Simulation summary

- rhombohedral PuNaS2 in R-3m: DFT-r2SCAN effective density of states at the valence band edge at 300 K 1.4e+19 cm^-3, energy separation to the next valence band of the same spin 0.56 eV, energy separation between the spin-up and spin-down valence-band maxima 2.16 eV
- C15 Co2Zr in Fd-3m: rVV10 cell volume per atom 14 Å^3/atom [experimental value: volume 13.89 Å³/atom (diffraction)]
- orthorhombic Cs2SO4, point defect V_O, 4c site at fractional coordinates (0.44, 0.25, 0.59), growth optimized for forming this defect: r2SCAN with HSE06 band edges (remark: further charges may be stable; From another starting structure this defect rearranged the whole cell, so a lower form exists, its energies are upper limits, and its levels may be wrong) defect formation energy of the +2 charge state for EF at the valence band edge -1.14 eV, defect formation energy of the +1 charge state for EF at the valence band edge -1.33 eV, defect formation energy of the 0 charge state for EF at the valence band edge 0.52 eV
- monoclinic Tl3K2CsF6 in C2/m: r2SCAN shifted to the HSE06 gap RI (long-wavelength limit) 1.74, optical permittivity ε_opt 3.03, 589 nm refractive index 1.78, long-wavelength birefringence 0.036, birefringence (λ = 589 nm) 0.047, Abbe no. 25
- orthorhombic Cu4ScGd in Pnnm: DFT-r2SCAN (remark: doubtful: it includes the strain energy of another functional's geometry) E_f -0.2 eV/atom
- cubic GaCuNi2 in Fm-3m: DFT-r2SCAN imaginary dielectric function ε2 (interband only) at 3 eV 8.1, imaginary dielectric function ε2 (interband only) at 5 eV 6.3
- orthorhombic DyPrS3 in Pnma: DFT-r2SCAN (remark: 4f levels left out) hull distance 1 meV/atom, ρ 5.77 g/cm3
- triclinic Ca2P2O7·2H2O in P-1: r2SCAN+rVV10 shear modulus 30 GPa, E 75 GPa
- rhombohedral Rh4FeGe2 in R-3m, (10-11) surface plane, Rh termination above Ge, Rh and Fe: DFT-r2SCAN local magnetic moment of the topmost Rh atoms 0.55 Bohr magnetons, local magnetic moment of the topmost Fe atoms 3.33 Bohr magnetons
- BaSr3Zr4O12 in Pm: DFT-r2SCAN hull distance 9 meV/atom, atomization energy per atom 6.80 eV/atom, ρ 5.62 g/cm3
- FrPuF6 in R-3: DFT-r2SCAN Pu local moment 2.65 Bohr magnetons
- monoclinic MoTi3B4 in Pm: DFT-r2SCAN cell volume per atom 10 Å^3/atom
- cubic InPtRuZr in F-43m: DFT-r2SCAN imaginary dielectric function ε2 (interband only) at 3 eV 18, imaginary dielectric function ε2 (interband only) at 5 eV 10
- monoclinic RuSbAs in P2_1/c: r2SCAN shifted to the HSE06 gap index of refraction at 589 nm along a principal axis tilted 5° from a 4.28, nb(589 nm) 4.60, n(589 nm) nearly ⊥ ab 4.93
- brucite (MgO2H2): HSEsol optical permittivity ε_opt 2.50 [experimental value: electronic permittivity 2.5 (brucite, single crystal, along c, square of measured refractive index)]
- triclinic C13H12AlCl3N2 in P-1: r2SCAN+rVV10 E_f -0.3 eV/atom